{"compound": "Ni2In", "space_group": "Fd-3m", "system": "on the lattice of Cu2In", "method": "PBEsol+DMFT", "γ [mJ/(mol K²)]": 22.359}
{"compound": "monoclinic MoTiSi4", "space_group": "#12", "method": "PBEsol+DMFT", "γ [mJ/(mol K²)]": 8.958}
{"compound": "trigonal NiCo4Ru", "space_group": "#156", "method": "PBEsol+DMFT", "γ [mJ/(mol K²)]": 66.84}
{"compound": "cubic Cr3Si (trichromium silicide)", "space_group": "#225", "system": "uniaxial strain ε = -0.8% along [001]", "method": "PBEsol+DMFT", "γ [mJ/(mol K²)]": 16.376}
{"compound": "tetragonal AlInTi2(110) surface", "space_group": "#123", "system": "film thickness 4.1 Å", "method": "PBEsol+DMFT", "γ [mJ/(mol K²)]": 69.36}
{"compound": "cubic Mn4ZrTa", "space_group": "#216", "method": "PBEsol+DMFT", "γ [mJ/(mol K²)]": 48.222}
{"compound": "monoclinic CrAs2 (chromium diarsenide)", "space_group": "#12", "method": "PBEsol+DMFT", "γ [mJ/(mol K²)]": 4.638}
{"compound": "trigonal Pt2Sn2VS10", "space_group": "#164", "system": "using the VSn2Pt2Se10 cell parameters", "method": "PBEsol+DMFT", "γ [mJ/(mol K²)]": 59.31}
{"compound": "HfVGa", "space_group": "P4/nmm", "method": "PBEsol+DMFT", "γ [mJ/(mol K²)]": 7.761}
{"compound": "rhombohedral Ag3CoSr4", "space_group": "#166", "method": "PBEsol+DMFT", "remark": "not the ground state", "γ [mJ/(mol K²)]": 68.528}
{"compound": "tetragonal Al3Fe4Mn", "space_group": "#123", "method": "PBEsol+DMFT", "γ [mJ/(mol K²)]": 63.944}
{"compound": "tetragonal Nb2TaGe2", "space_group": "#127", "method": "PBEsol+DMFT", "γ [mJ/(mol K²)]": 7.280}
{"compound": "tetragonal Co5Ti4Mg", "space_group": "#123", "method": "PBEsol+DMFT", "γ [mJ/(mol K²)]": 37.00}
{"compound": "MgTi3Pt4", "space_group": "R-3m", "system": "on the lattice of MgTi3Co4", "method": "PBEsol+DMFT", "γ [mJ/(mol K²)]": 15.976}
{"compound": "tetragonal CoNbSe2", "space_group": "#115", "system": "(001) plane strained biaxially by +3.6%", "method": "PBEsol+DMFT", "γ [mJ/(mol K²)]": 14.448}
{"compound": "Co2PdPt", "space_group": "P-1", "method": "PBEsol+DMFT", "γ [mJ/(mol K²)]": 97.00}
{"compound": "tetragonal TaNbPb2O6", "space_group": "#123", "method": "PBEsol+DMFT", "γ [mJ/(mol K²)]": 12.92}
{"compound": "cubic ZnCoSb", "space_group": "#216", "method": "PBEsol+DMFT", "γ [mJ/(mol K²)]": 6.990}
{"compound": "tetragonal Al6GaInRh8", "space_group": "#139", "method": "PBEsol+DMFT", "γ [mJ/(mol K²)]": 12.40}
{"compound": "orthorhombic MoTiAs2", "space_group": "#26", "method": "PBEsol+DMFT", "γ [mJ/(mol K²)]": 4.236}
{"compound": "C54 titanium disilicide (TiSi2)", "experiment": "Sommerfeld coefficient 3.36 mJ/(mol K²) (from 1.6 to 22 K, from the heat capacity, on a single crystal)", "method": "PBEsol+DMFT", "γ [mJ/(mol K²)]": 2.892}
{"compound": "cubic AgNi4Zr", "space_group": "#216", "method": "PBEsol+DMFT", "γ [mJ/(mol K²)]": 14.046}
{"compound": "rhombohedral V6TeSe", "space_group": "#148", "method": "PBEsol+DMFT", "γ [mJ/(mol K²)]": 15.864}
{"compound": "orthorhombic CoPTe(100) surface", "space_group": "#31", "system": "film thickness 7.2 Å", "method": "PBEsol+DMFT", "γ [mJ/(mol K²)]": 4.704}
{"compound": "monoclinic WFeSe4", "space_group": "#13", "method": "PBEsol+DMFT", "γ [mJ/(mol K²)]": 11.490}
{"compound": "tetragonal Nb4Ba2LiNaO12", "space_group": "#139", "method": "PBEsol+DMFT", "γ [mJ/(mol K²)]": 12.18}
{"compound": "tetragonal Al2Co3Cu", "space_group": "#123", "method": "PBEsol+DMFT", "γ [mJ/(mol K²)]": 18.564}
{"compound": "orthorhombic Ni5Ru", "space_group": "#38", "method": "PBEsol+DMFT", "γ [mJ/(mol K²)]": 66.36}
{"compound": "orthorhombic AuAg2Pd4", "space_group": "#71", "method": "PBEsol+DMFT", "γ [mJ/(mol K²)]": 8.750}
{"compound": "orthorhombic Ir2Cr", "space_group": "#63", "method": "PBEsol+DMFT", "γ [mJ/(mol K²)]": 5.847}
{"compound": "rhombohedral Fe9Hf2Sc", "space_group": "#166", "system": "uniaxial strain ε = -4.5% along [0001]", "method": "PBEsol+DMFT", "γ [mJ/(mol K²)]": 140.4}
{"compound": "orthorhombic Au2Cu2Ni5", "space_group": "#71", "system": "(001) plane strained biaxially by -2%", "method": "PBEsol+DMFT", "γ [mJ/(mol K²)]": 67.842}